Simulation summary

Compound	Symmetry	Case	Method	Remark	Result	measured
LaCu2In	Fm-3m	(100) surface, ending in LaIn over 2 Cu	r2SCAN	-	work function 3.21 eV	-
scandium vanadium antimonide (ScVSb)	I4/mmm	-	PET-MAD-S 1.6 (machine-learned potential)	-	elastic constant C44 37.61 GPa; Poisson's ratio (Hill average) 0.297; longitudinal speed of sound in a polycrystal 4.805 km/s; transverse speed of sound in a polycrystal 2.583 km/s; elastic Debye temperature 318.3 K	-
indium niobium oxide (InNbO4)	C2/m	-	r2SCAN	-	nearest neighbours (Nb–O) 1.80 Å; nearest neighbours (In–O) 2.08 Å	-
scheelite-type VScO4	I41/a	+1.5% (001) biaxial strain	LDA	-	calculated band gap 2.33 eV	unstrained VScO4 (I41/amd): optical gap = 3.49 eV (77 K, lowest band of the luminescence excitation spectrum)
high-temperature tetragonal NbPO5	-	biaxially strained by +1.6% in the (100) plane, cell otherwise fixed	SevenNet-0+D3(BJ) (machine-learned potential)	without LO-TO splitting	top optical phonon 1082 cm-1	-
Y2MgAl2 intermetallic	P4/mbm	-	r2SCAN	-	electrons per atom (filled shells, Y 4d) 2.2; band centre from the Fermi level (filled shells, Y 4d) -1.37 eV; electrons per atom (filled shells, Al 3p) 2.6; band centre from the Fermi level (filled shells, Al 3p) -1.79 eV	-
CoPd intermetallic	Cmcm	-	r2SCAN	-	volume 13.1 Å³/atom	-
barium oxide (BaO2)	Immm	-	r2SCAN	-	volume 18.3 Å³/atom	BaO2 (I4/mmm): volume = 16.33 Å³/atom (diffraction)
zinc cobalt telluride (ZnCo2Te4)	Fd-3m	-	r2SCAN	-	elastic constant (C11) 113 GPa; elastic constant (C12) 51.2 GPa; elastic constant (C44) 40.0 GPa	-
Sn2ZnCdCu4S8	P-42m	Tb at the Cd position, at the defect's most favorable μ limit	r2SCAN with HSE06 band edges	-	formation energy with Fermi level at valence band top (charge +1) 0.57 eV; formation energy with Fermi level at valence band top (charge 0) 1.69 eV; formation energy with Fermi level at valence band top (charge -1) 2.90 eV	-
CuLa2SbS6	P21/c	-	r2SCAN	-	states at Fermi level with spin-orbit coupling 0.05 per eV per atom	-
LaNd2Ir	Pnma	-	r2SCAN+rVV10	-	elongation of the equilibrium shape 1.14; flatness of the equilibrium shape 1.059; share of the equilibrium shape on its main form of face 17 %; mean surface energy of the equilibrium shape 1.08 J/m²; formation energy of a 5 nm particle -0.241 eV per atom; sphericity of the equilibrium shape 0.97	-
beta-Ge3N4	-	(10-10) surface, Ge-terminated, with N beneath, from the bulk band edges	HSE06	-	surface ionization energy 6.53 eV	-
Ag7SiF12	R-3	-	r2SCAN	-	plasma frequency 0.88 eV; rms Fermi velocity 1.46 ×10⁵ m/s; resistivity times mean free path 99.8 ×10⁻¹⁶ Ω m²; lowest plasma frequency 0.80 eV; highest plasma frequency 1.01 eV; resistivity times mean free path along best axis 77.4 ×10⁻¹⁶ Ω m²	-
orthorhombic Cu8SiSe6	-	Mg at the Cu position, 2a site (0, 0.09, 0), most favorable growth conditions for the defect	r2SCAN with HSE06 band edges	By its imaginary polar vibration the perfect crystal would distort at 0 K, and these numbers are for the undistorted form	formation energy with Fermi level in mid gap 0.84 eV	-
SbI2Cl	P1	-	AMSET (on r2SCAN's bands)	-	mobility of electrons in the cell 3.6 cm²/(V s); mobility of holes in the cell 2.3 cm²/(V s)	-
barium lutetium sulfide (BaLu2S4)	Pnma	-	HSE06	-	calculated band gap 2.59 eV	-
MgPt2Ga intermetallic	I4/mmm	-	r2SCAN	-	electrons per atom (filled shells, Pt 5d) 9.1; band centre from the Fermi level (filled shells, Pt 5d) -3.94 eV; electrons per atom (filled shells, Ga 4s) 1.3; band centre from the Fermi level (filled shells, Ga 4s) -7.63 eV; electrons per atom (filled shells, Ga 4p) 2.6; band centre from the Fermi level (filled shells, Ga 4p) -4.55 eV	-
lead sulfide (PbS3)	P21/m	under 1.5 GPa	HSE06	-	onset of strong absorption (10 per μm) 1.292 eV; reflectance at 589 nm 43.78 %; refractive index at 589 nm 3.812; extinction coefficient at 589 nm 1.992; refractive index at 193 nm 1.727; extinction coefficient at 193 nm 1.726	-
Sr3Ba3Sb2N2	P63/mmc	vacant Sb site, 2a site (0, 0, 0), most favorable growth conditions for the defect	r2SCAN+rVV10 with HSE06 band edges	further charges may be stable	formation energy with Fermi level at valence band top (charge +3) -0.54 eV; formation energy with Fermi level at valence band top (charge +2) -1.12 eV; formation energy with Fermi level at valence band top (charge +1) -0.49 eV; formation energy with Fermi level at valence band top (charge 0) 0.85 eV	-
barium magnesium silicide (Ba2Mg12Si7)	P-3	-	r2SCAN	-	energy above hull 15 meV/atom; cohesive energy 3.00 eV/atom; density 2.72 g/cm³	-
Hg2SeTe	Pmmn	-	r2SCAN	-	density 9.682 g/cm³; mean distance to the nearest neighbour 2.886 Å; lattice constant a 4.152 Å; lattice constant b 5.989 Å; lattice constant c 8.385 Å; mean distance from the Hg site to its 6 nearest neighbours 2.966 Å	-
Y4Rh7Sn6	Im-3m	-	r2SCAN	-	plasma energy 2.9 eV; root mean square Fermi speed 0.34 ×10⁶ m/s; states of both spins at Fermi level 0.53 per eV per atom; electron phonon coupling lambda 0.34; transport electron phonon coupling 0.34; phonon energy below which half of the transport coupling lies 14 meV	-
Cs2PuO4H2	P-1	-	HSE06	-	calculated least direct gap 2.98 eV	-